compound; symmetry; case; experiment; theory; remark; result
PuBa2S6; P42/nmc, tetragonal; -; -; r2SCAN+rVV10; -; calculated smallest valence-to-conduction band separation at the same k-point 0.75 eV
In4P2AsSb; R3m, rhombohedral; -; -; DFT (r2SCAN); doubtful; c-axis lattice thermal conductivity at 300 K 10.26 W m-1 K-1
Cu2SrGeSb2; P-3m1, trigonal; -; -; DFT (r2SCAN); -; density of states N(E) averaged over approximately E_F ± 0.2 eV 0.100 states/eV per atom
InZn2YMg; F222, orthorhombic; -; -; r2SCAN+SOC; -; volume per atom 20.8 Å³/atom
RbMnPO4; P21; -; -; r2SCAN+U; -; "elastic stiffness constant C11 64.6 GPa; elastic stiffness constant C12 26.9 GPa; elastic stiffness constant C13 29.5 GPa; elastic stiffness constant C22 80.0 GPa; elastic stiffness constant C23 26.1 GPa; elastic stiffness constant C33 43.8 GPa"
GeBr4 (germanium(IV) bromide); I-42m, tetragonal; under 3 GPa; -; rVV10; doubtful; directional harmonic mean hole mass ⟨1/m_h*⟩⁻¹ 0.653 m₀
GeSi2S6; C2/c, monoclinic; -; -; AMSET without the carriers' screening of phonons (r2SCAN's bands fitted to HSE06's, with spin-orbit coupling); -; "Fröhlich scattering fraction for holes in the impurity-free crystal at 600 K 97 %; p-type power factor anisotropy at 600 K (AMSET, best-axis peak over worst-axis value at the same doping) 8.6; p-type PF_max (AMSET, best axis, 600 K) 5.2 μW/(cm K²); AMSET-predicted p-type electrical conductivity at a carrier density of 10¹⁹ cm⁻³ and T = 600 K 5 S/cm; μ_p from AMSET at 600 K and 10¹⁹ holes/cm³ 3 cm²/Vs"
Cu3YMg3; -; slab cut parallel to the (0001) plane, thickness ≈ 9 Å, indices referred to the ordered cell, Li substituted for the outermost Mg; -; DFT (PBEsol); -; vacuum work function 3.33 eV
Nb5Rh; P2/m; -; -; r2SCAN+SOC; -; volume per atom 17.2 Å³/atom
VZrHfS6; R3, rhombohedral; two-dimensional crystal, 1 ML; -; r2SCAN+D3(BJ); -; vacuum work function 6.32 eV
α-N; Pa-3; -2.4% uniaxial strain along [110]; N2 (Pa-3): optical gap 8.5 eV (film, 6 K, VUV absorption); DFT-LDA; -; calculated band gap 6.98 eV
GaAuTe2; Ibam, orthorhombic; -; -; r2SCAN+rVV10; -; density of states at the Fermi level with spin-orbit coupling 0.006 per eV per atom
ScLa2CaSe4; P2/m, monoclinic; -; -; r2SCAN+rVV10; -; "wavelength of the reflectance dip 460 nm; reflectivity at the dip wavelength 9 %"
ScF3; Pm-3m; Ce on Sc's site, in the growth that favours it most; -; r2SCAN with HSE06 band edges; -; defect formation enthalpy with the Fermi energy at midgap 1.08 eV
AgCu3Nb2; P-6m2, hexagonal; -; -; DFT (PBEsol); -; "density of states N(E) averaged over approximately E_F ± 0.4 eV 0.387 states/eV per atom; maximum phonon frequency at Γ (simulation cell) 271.0 cm⁻¹; ΔH_mix relative to NbCu2 (P6/mmm) and NbAg2 (P6/mmm) 37.36 meV atom⁻¹"
Y3Rh8Cu; R3m; -; -; DFT (r2SCAN); -; "distance between nearest rhodium atoms 2.59 angstrom; d_NN(Rh–Cu) 2.77 angstrom; d_NN(Y–Rh) 2.93 angstrom"